With DD-r²SCANH, we obtain for YNaSSe [R3m] (+4.5% shear strain between [0001] and [1-100]) a calculated bandgap energy of 3.39 eV.

With DFT-HSE06, we obtain for MgZn4S5 [I-4] a calculated bandgap energy of 3.59 eV.

With HISS, we obtain for Sn3Zn2O8 [C2/m] a calculated bandgap energy of 4.51 eV.

Calculations on Am2CoO4 [P-1] with r²SCAN+U yield a calculated bandgap energy of 0.00 eV.

With DSH, we obtain for TlOBr [Pmmn] a calculated bandgap energy of 2.12 eV.

Calculations on Ga2Cu2STe3 [C2] (+3.6% shear strain between [100] and [010]) with DFT-PBEsol yield a calculated bandgap energy of 0.36 eV.

Calculations on TiY3K3S8 [R-3m] with DFT-HSE06 yield a calculated bandgap energy of 2.27 eV.

Calculations on ZnNiLaGe [R3m] with DFT-HSE06 yield a calculated bandgap energy of 0.00 eV.

With r²SCAN+rVV10, we obtain for SnOS [Pnma] a calculated bandgap energy of 0.78 eV.

Calculations on V2ThCaO8 [I-4m2] with DFT-HSE06 yield a calculated bandgap energy of 4.56 eV.

Calculations on Mg5S3Se2 [Cm] (+2.4% biaxial strain in the (001) plane, other dimensions held) with DFT-HSE06 yield a calculated bandgap energy of 3.67 eV.

With r²SCAN+U+rVV10, we obtain for HfNiBi2O6 [P2_1/m] a calculated bandgap energy of 2.99 eV.

Calculations on cubic TiS2 (-2% biaxial strain in the (110) plane) with DFT-PBEsol yield a calculated bandgap energy of 0.00 eV. Experiment gives unstrained TiS2 (P-3m1) a band gap of 0.2 eV (approximate, degenerate semiconductor).

Calculations on Co3Mn3S8 [R-3m] with DFT-HSE06 yield a calculated bandgap energy of 0.00 eV.

With DFT-HSE06, we obtain for VCr2Ag2S6 [C2/m] a calculated bandgap energy of 1.14 eV.

Calculations on BaCuTe2 [P4/nmm] with MS2 yield a calculated bandgap energy of 0.00 eV.

With DFT-HSE06, we obtain for SnAlO3 [P-31m] a calculated bandgap energy of 3.48 eV.

With DFT-HSE06, we obtain for CaSi7N10 [Pc] a calculated bandgap energy of 5.12 eV.

With DFT-HSE06, we obtain for Ga8IrCu3 [Pm-3m] a calculated bandgap energy of 0.00 eV.

With DFT-HSE06, we obtain for Ca3TeSe2 [P-3m1] a calculated bandgap energy of 2.29 eV.

Calculations on TlIr5 [Cmmm] (on the lattice of Pt5Tl) with DFT-HSE06 yield a calculated bandgap energy of 0.00 eV.

Calculations on In12Cr [Im-3] with DFT-HSE06 (remark: not the ground state) yield a calculated bandgap energy of 0.00 eV.

With DFT-HSE06, we obtain for LiMo2O11P2 [P2_1/m] a calculated bandgap energy of 1.73 eV.

With optB86b-vdW, we obtain for Cu4Cs4Te3Se [Cm] (-4.5% uniaxial strain along [100], other dimensions held) a calculated bandgap energy of 1.57 eV.

Calculations on RuMg2Sc [P4mm] with DFT-r2SCAN yield a calculated bandgap energy of 0.00 eV.

Calculations on GaBr2I [P-1] (at 8 GPa) with DD-r²SCANH yield a calculated bandgap energy of 3.67 eV.

Calculations on C20H20CdN2O8 [P-1] with DFT-HSE06 yield a calculated bandgap energy of 2.63 eV.

Calculations on Zn2CaSrF8 [I-4] with DFT-r2SCAN yield a calculated bandgap energy of 5.87 eV.

Calculations on Pd3NiTi [C2/m] with DFT-r2SCAN yield a calculated bandgap energy of 0.00 eV.

Calculations on V2Zn3O8 [P-1] with DFT-HSE06 yield a calculated bandgap energy of 4.26 eV. Experimentally, V2Zn3O8 (Cmce) has a band gap of 2.96 eV (powder, UV-vis absorption edge with integrating sphere).

With DFT-HSE06, we obtain for Bi4Rh2Ca3 [C2/m] a calculated bandgap energy of 0.00 eV.

With DFT-HSE06, we obtain for C14H14Br2O2Se [P-1] a calculated bandgap energy of 2.96 eV.